In the lab, Co2TiSi (Fm-3m) shows a formation enthalpy of -245 kJ/mol, or -0.636 eV per atom (at 298 K, by direct synthesis calorimetry). At the r²SCAN level, Heusler Co2TiSi shows a formation energy from the elements of -0.69 eV per atom.
According to r²SCAN, antiferroelectric NaCN(101) [Pmmn, no. 59] (outermost layer CN, subsurface Na) has an energy of occupied surface states above the valence band maximum of 0.16 eV and an azimuthally averaged tensile surface stress of 0.1 N/m.
At the r²SCAN level, Zr4TaFe5 [P4/mmm, no. 123] shows a magnetization M of 0.00 Bohr magnetons per atom.
According to r²SCAN, Ba8ScHf3Ta4O24 [P4/mmm] (remark: the magnetic order is undecided) has a max. atomic moment of 0.08 μ_B, a μ_0M_s of 0.02 T, an absolute DOS spin polarization at EF of 9 % and an energy of the lowest non-ferromagnetic order relative to the ferromagnetic state of 2 meV per magnetic atom.